| formula | symmetry | functional | MLIP-relaxed volume [Å3/atom] | formation energy from a machine learning potential at its own optimized geometries [eV/atom] | energy relative to competing phases from a machine-learning potential at its own optimized geometries [meV atom⁻¹] | observed |
|---|---|---|---|---|---|---|
| Cs3Mo2Cl9 | R3m | the learned potential PET-OMATPES, at its own relaxed structure and not DFT's | 29.88 | -1.731 | 6 | Cs3Mo2Cl9 (P63/mmc): volume = 29.37 Å³/atom (diffraction) |
| Zn<sub>2</sub>Li<sub>3</sub>CsO<sub>4</sub> | Imm2 | the learned potential PET-MAD, at its own relaxed structure and not DFT's | 12.78 | -1.709 | 79 | - |
| CdHgPI | Pna2<sub>1</sub> | the learned potential PET-MAD, at its own relaxed structure and not DFT's | 34.93 | -0.332 | 15 | - |
| ScVSiP | Cmcm | the learned potential PET-OMATPES, at its own relaxed structure and not DFT's | 15.88 | -0.957 | 158 | - |
| PbAg<sub>2</sub>Ba<sub>2</sub> | Immm | the learned potential PET-MAD, at its own relaxed structure and not DFT's | 32.29 | -0.480 | 19 | - |
| LiFeCoAs2 | Pmmn | the learned potential PET-OMATPES, at its own relaxed structure and not DFT's | 15.81 | -0.265 | 141 | - |
| Zr<sub>2</sub>ScC<sub>2</sub>N | I4/mmm | the learned potential PET-MAD, at its own relaxed structure and not DFT's | 12.60 | -1.359 | 45 | - |
| As2Te | P-3m1 | the learned potential PET-MAD, at its own relaxed structure and not DFT's | 26.64 | 0.060 | 64 | - |
| Cd<sub>3</sub>HgP<sub>2</sub>I<sub>2</sub> | P2<sub>1</sub> | the learned potential PET-MAD, at its own relaxed structure and not DFT's | 33.33 | -0.359 | 18 | - |
| AlIr<sub>3</sub>NiHf<sub>9</sub> | P6<sub>3</sub>/mmc | the learned potential PET-OMATPES, at its own relaxed structure and not DFT's | 18.72 | -0.637 | 60 | - |
| Li7Sr2Pt | R3m | the learned potential PET-MAD, at its own relaxed structure and not DFT's | 24.30 | -0.141 | 79 | - |
| AgTi2VSe6 | P312 | the learned potential PET-OMATPES, at its own relaxed structure and not DFT's | 22.33 | -1.032 | 12 | - |